r²SCAN gives ScH₂I (#14) a ΔHf of -0.86 eV atom⁻¹. GGA-PBEsol predicts that BaNb2O6 (Pbam) has a ΔHf of -2.93 eV atom⁻¹. r2SCAN+rVV10 predicts that C12H19Ga (P-1) has a ΔHf of -0.09 eV atom⁻¹. r²SCAN gives Ba2LuCu3O7 (Pmmm) a ΔHf of -2.04 eV atom⁻¹. r2SCAN+rVV10 predicts that C₁₂H₁₉BiCl₂N₂ (#2) has a ΔHf of -0.17 eV atom⁻¹. mBEEF predicts that InAlNSb (#11) (remark: doubtful: it includes the strain energy of another functional's geometry) has a ΔHf of -0.30 eV atom⁻¹. r²SCAN gives defect chalcopyrite cadmium selenogallate (#82) (remark: doubtful: it includes the strain energy of another functional's geometry) a ΔHf of -0.74 eV atom⁻¹. PET-OMat (a learned potential that was trained on PBE), at its own relaxed structure and not DFT's gives TbB2 (P6/mmm) a ΔHf of -0.53 eV atom⁻¹. PET-OMat-S (machine-learned potential) gives Mn₂Co₃Tl (#65) a ΔHf of 0.25 eV atom⁻¹. r2SCAN+rVV10 gives AcSCl (#166) a ΔHf of -2.74 eV atom⁻¹. r²SCAN gives perovskite sodium magnesium hydride a ΔHf of -0.30 eV atom⁻¹. As measured, it has a formation enthalpy of -145 kJ/mol (from hydrogen's equilibrium pressures). rev-vdW-DF2 predicts that TiSnPtS₆ (#163) has a ΔHf of -0.75 eV atom⁻¹.